With r²SCAN, we obtain for Ca3ReO6 (space group P21/c) a shear modulus μ of 62 GPa and a Young's modulus E of 160 GPa.
With r²SCAN, we obtain for tetrapotassium pyrophosphate (space group P63/mmc) a number of 3p electrons per potassium atom in filled states of 6.0, an occupied K 3p band center relative to the valence band maximum of -11.84 eV, a number of 3p electrons per phosphorus atom in filled states of 1.1, an occupied P 3p band center relative to the valence band maximum of -4.78 eV, a number of 2p electrons per oxygen atom in filled states of 5.1 and an occupied O 2p band center relative to the valence band maximum of -2.37 eV.
With r²SCAN, we obtain for Fe8MgY3 (space group R3m) a μ_Mg of -0.20 μ_B.
With r²SCAN+rVV10 with HSE06 band edges, we obtain for a BN/ZrSe3 heterobilayer a conduction band step from ZrSe3 to BN of 3.51 eV.
With r²SCAN, we obtain for Pd4Sn2Sr (space group P42/mnm) a free-carrier plasma energy without interband screening of 4.24 eV, a smallest principal Drude plasma energy ħω_p of 3.77 eV, a lowest-energy plasmon of 12.07 eV, a localised surface plasmon Q factor (−ε_1/ε_2) for 633 nm light of 0.62, a fraction of incident sunlight absorbed by an opaque specimen of 37 % and a visible light transmission (VLT) through a 10 nm film of 34 %.
Calculations on KLiSe (space group P4/nmm) with PBEsol yield a mean atomic volume of 23.9 Å3/atom. Experiment gives it a volume of 24.62 Å³/atom (diffraction).
With r²SCAN, we obtain for CrPRh (space group Pnma) a Drude plasma frequency of 0.64 eV, a v_F,rms of 1.41 ×10⁵ m/s, a figure of merit ρ_0λ of 203 ×10⁻¹⁶ Ω m², a minimum plasma frequency of 0.61 eV, a largest intraband plasma frequency of 0.66 eV and a ρ_0λ along the best axis of 181 ×10⁻¹⁶ Ω m².
With r²SCAN, we obtain for BiMg4 (space group I4/m) an interband imaginary permittivity ε″ at 3 eV of 9.0 and an interband imaginary permittivity ε″ at 5 eV of 2.0.
With r²SCAN, we obtain for calcium pyrotantalate(0 1 0) (space group Cmc21) (CaO-terminated, with O beneath) a surface energy of 0.64 J m-2.
With PBEsol, we obtain for RbIrS2 (space group P-3m1) a low-frequency dielectric constant of 11.0.
Calculations on FeO8P2Te (space group P-1) with r²SCAN+U yield an average Bader volume of Fe of 12.2 Å^3, an average Bader volume of P of 2.9 Å^3, an average Bader volume of Te of 16.1 Å^3 and an average Bader volume of O of 16.3 Å^3.
With BEEF-vdW, we obtain for AgCu4(1 0 1) (space group P4/mmm) (thickness t = 10.6 Å) an E_vac − E_F of 4.57 eV.
With PET-OMat-S (machine-learned potential), we obtain for a neutral tungsten vacancy in Mo5TaW (space group I4mm) (35-atom host supercell, chemical potentials taken from the elemental phases) an E_f of 3.54 eV.
Calculations on Mn2VGe (space group P4/mmm) with r²SCAN yield a bulk modulus B of 94 GPa.
Calculations on Rh2RuTa (space group P4/mmm) with r²SCAN yield a Ta-5d N(E_F) per eV per Ta atom of 0.32, a Ru-4d N(E_F) per eV per Ru atom of 1.24 and a Rh-4d N(E_F) per eV per Rh atom of 0.53.
With DD-r²SCANH with spin-orbit coupling, we obtain for BiLuO3 (space group R3c) a calculated VBM–CBM gap of 4.43 eV.
Calculations on (HfO2)0.742(La2O3)0.258 glass with r²SCAN+rVV10 (remark: a learned potential made the glass) yield a harmonic specific heat at 100 K of 0.135 J g⁻¹ K⁻¹, a harmonic specific heat at 150 K of 0.194 J g⁻¹ K⁻¹, a harmonic specific heat at 200 K of 0.237 J g⁻¹ K⁻¹, a harmonic specific heat at 250 K of 0.269 J g⁻¹ K⁻¹, a harmonic specific heat at room temperature of 0.291 J g⁻¹ K⁻¹ and a harmonic specific heat at 400 K of 0.318 J g⁻¹ K⁻¹.
Calculations on Er3P6Pd20 (space group Fm-3m) with r²SCAN yield an interband imaginary permittivity ε″ at 0.5 eV of 46, an interband imaginary permittivity ε″ at 0.75 eV of 46, an interband imaginary permittivity ε″ at 1 eV of 42, an interband imaginary permittivity ε″ at 1.25 eV of 28, an interband imaginary permittivity ε″ at 1.5 eV of 24 and an interband imaginary permittivity ε″ at 2 eV of 13.
Calculations on Sc3Ni8Sn (space group R3m) with r²SCAN yield an energy width ΔE of the hyperbolic window of 0.00 eV and an interband ε_2 averaged over 800–2500 nm of 44.
With r²SCAN, we obtain for Pd5Cu5Au2 (space group C2/m) a Pd–Cu nearest-neighbor distance of 2.62 Å and a Cu–Au nearest-neighbor distance of 2.66 Å.
With r²SCAN+rVV10 shifted to the HSE06 gap, we obtain for C3H9N3O3 (space group P-1) a long-wavelength index of refraction of 1.55, an ε_∞ of 2.41, a n(589 nm) of 1.57, an optical anisotropy Δn in the long-wavelength limit of 0.217, a Δn(589 nm) of 0.232 and a V-number of 49.
Calculations on LaPtSi2 (space group Cmcm) with r²SCAN yield a Drude plasma frequency of 4.49 eV, a v_F,rms of 6.89 ×10⁵ m/s, a figure of merit ρ_0λ of 17.6 ×10⁻¹⁶ Ω m², a minimum plasma frequency of 3.34 eV, a largest intraband plasma frequency of 5.04 eV and a ρ_0λ along the best axis of 14.6 ×10⁻¹⁶ Ω m².
Calculations on fluorine substituting for oxygen in Ba4Bi2O (space group I4mm) with DD-RSH-CAM yield a charge-state transition level (1+/0) referenced to the VBM of 1.12 eV and a charge-state transition level (1+/0) under the CBM of 0.00 eV.
With r²SCAN, we obtain for Bi4Sc5Se (space group I4/mmm) a free-carrier plasma frequency of 2.6 eV, a root-mean-square Fermi velocity of 0.48 ×10⁶ m/s, a density of states at the Fermi level for both spins of 0.29 per eV per atom, a total e–ph coupling constant of 0.37, a λ_tr of 0.48 and a median phonon energy weighted by α_tr²F(ω)/ω of 9.1 meV.